formula  symmetry  case  method  remark  result  experiment
PtAlSi  P4/nmm  -  r²SCAN  -  ΔH_f -0.75 eV per atom  -
2H-LiNbS2  -  -  r2SCAN + SOC  The undoped crystal's own electrons and holes change the coefficient by 10 μV/K or more up to 10¹⁸ per cm³ at 900 K, and the second set's often at heavier doping and lower temperature too. Those values hang on the gap, and on giving electrons and holes the same relaxation time. r2SCAN usually makes a gap too narrow. HSE06 gives these bands a gap of 1.14 eV  electrical conductivity per relaxation time σ/τ of the undoped material at 600 K 0.0027 ×10¹⁸ per Ω m s; electrical conductivity per relaxation time σ/τ of the undoped material at 900 K 0.069 ×10¹⁸ per Ω m s  -
BaIn2Al  Cmcm, No. 63  -  r²SCAN  -  R at λ = 450 nm 62 %; R at λ = 550 nm 60 %; R at λ = 633 nm 59 %; R at λ = 650 nm 58 %  -
stillwellite-type strontium borophosphate  -  -  HSE06  -  ΔH_f -2.81 eV per atom  -
Y7Fe4C9  C2/m  -  r²SCAN  -  average Bader charge of Y 1.73 e; average Bader charge of Fe 0.12 e; average Bader charge of C -1.40 e  -
Nb4W3  R-3m, No. 166  (0001) surface plane, 13.0 Å slab  HISS+SOC  doubtful: it includes the strain energy of another functional's geometry  surface energy σ 3.64 J m⁻²  -
NaNiPu2S4  Cmcm, No. 63  -  r²SCAN  -  Ni magnetic moment -0.83 μ_B; Pu magnetic moment 4.64 μ_B  -
calcium magnesium tungstate  C2/m, No. 12  -  r²SCAN  -  second-order elastic constant C44 78.3 GPa; second-order elastic constant C55 86.3 GPa; second-order elastic constant C66 70.9 GPa; second-order elastic constant C15 -12.9 GPa; second-order elastic constant C25 -7.9 GPa; second-order elastic constant C35 -22.7 GPa  -
ZrSeS2  P21/m, No. 11  (001) surface plane, terminated by 2 S over Zr, from the bulk band edges  r2SCAN+rVV10  -  surface ionization potential 5.59 eV  -
SiPF  R3m, No. 160  -  r2SCAN+rVV10  -  electron DOS mass m_de 2.7 m₀; conduction-band effective DOS at 300 K 1.1e+20 per cm³; energy offset of the second conduction band from the first 0.74 eV; valence-band hole effective mass 1.0 m₀; hole density-of-states effective mass 5.5 m₀; effective valence band density of states (300 K) 3.3e+20 per cm³  -
K2ZnF4  I4/mmm  -  r²SCAN  without LO-TO splitting  highest phonon wavenumber at q = 0 (without LO–TO splitting) 430 cm-1  -
NH4HS2O7  P21/c  -  r2SCAN+rVV10  -  splitting of the top two valence bands 0.00 eV  -
Sc4SiGeS2  P2/m, No. 10  -  r2SCAN-L  -  ΔH_f -1.42 eV per atom  -
SrMg3Cu  P21/m, No. 11  -  r2SCAN+rVV10  -  theoretical electronic band gap 0.00 eV  -
cinnabar-type mercury selenide  P3221, No. 154  -  HSE06  -  theoretical min. direct gap 1.49 eV  HgSe (F-43m): band gap 0.0 eV (zero-gap material)
Ti6MnFe  I4/mmm, No. 139  -  r²SCAN  -  Neel temperature 241 K; mean-field transition temperature T_MF 395 K; Weiss constant θ -384 K; magnon band width 195 meV; spin-wave velocity along the fastest direction 68 km s⁻¹; slowest magnon speed 34 km s⁻¹  -
full-Heusler MnFe2Si  -  -  WC  -  net magnetic moment μ 0.75 μB per atom  saturation moment per atom 0.65 μB (magnetization)
Cu3SiS4  Pmn21, No. 31  -  r²SCAN  -  Fermi-level DOS projected onto Cu 3d orbitals (per eV per Cu atom) 0.79; Fermi-level DOS projected onto Si 3p orbitals (per eV per Si atom) 0.062; Fermi-level DOS projected onto S 3p orbitals (per eV per S atom) 0.60  -
cubic sodium sulfide  -  O_S, at the allowed chemical potentials that minimize its formation energy  r2SCAN with HSE06 band edges  -  formation energy (charge +2, Fermi level at VBM) -0.10 eV; formation energy (charge +1, Fermi level at VBM) -0.21 eV; formation energy (charge 0, Fermi level at VBM) 0.62 eV  -
Tl3CuF6  R-3m, No. 166  -  r²SCAN  -  effective mass of electrons 8.60 m₀  -
CaY2ZrO6  R3, No. 146  -  r²SCAN  -  rms thermal displacement of Ca atoms parallel to c at 298 K 0.081 Å; √⟨u_⊥c²⟩ of Ca at 298 K 0.074 Å; rms thermal displacement of Y atoms parallel to c at 298 K 0.072 Å; √⟨u_⊥c²⟩ of Y at 298 K 0.066 Å; rms thermal displacement of Zr atoms parallel to c at 298 K 0.067 Å; √⟨u_⊥c²⟩ of Zr at 298 K 0.061 Å  -
Bi4SbS7  Cm, No. 8  -  r2SCAN+rVV10  -  ΔH_f -0.34 eV per atom  -
MgS/ZnS0.6875Te0.3125 heterostructure, pseudomorphic on GaAs(001)  -  -  HSE06 + SOC  -  theoretical energy gap of MgS 4.53 eV  -
AgGa2Sn  C2/c, No. 15  -  r²SCAN  -  imaginary part of the dielectric constant due to interband transitions at 3 eV 8.6; imaginary part of the dielectric constant due to interband transitions at 5 eV 3.0  -
InCdF3  Pm-3m, No. 221  -  PET-MAD-S 1.6 (machine-learned potential)  -  lowest zone-center optical phonon frequency (negative if imaginary) -84.17 cm-1  -
titanium(III) sulfate  P-1, No. 2  -  r2SCAN+U  -  Curie temperature T_C 4.0 K; mean-field transition temperature T_MF 5.6 K; Weiss constant θ 5.6 K; magnon band width 4.8 meV; spin-wave stiffness 11 meV Å²; A_exch 0.04 pJ/m  -
AgInAlOF5  Imma  -  r2SCAN+rVV10, averaged at 300 K  -  average effective mass of holes 2.79 m₀  -
Pt(111)/TiO2(100) [P42/mnm]  -  -  r2SCAN+rVV10  this method failed a lab check: work of separation  separation work 0.762 J m⁻²  -
RuNi2Cu  P-6m2, No. 187  under uniaxial strain of -1.5% in the [1-100] direction  r²SCAN  -  volume 11.6 Å^3/atom  -
Sr2Pt3O8  R-3m, No. 166  (0001) surface plane, terminated by Sr over 3 O  r²SCAN  -  surface energy σ 0.87 J m⁻²  -
C20H20N4O18Tb2  P-1  -  r2SCAN+rVV10  -  effective valence band density of states (300 K) 7.3e+20 per cm³; splitting of the top two valence bands 0.12 eV  -
SrFe3Ge2  P63/mmc  -  r²SCAN  -  D(E_F) 0.55 per eV per atom  -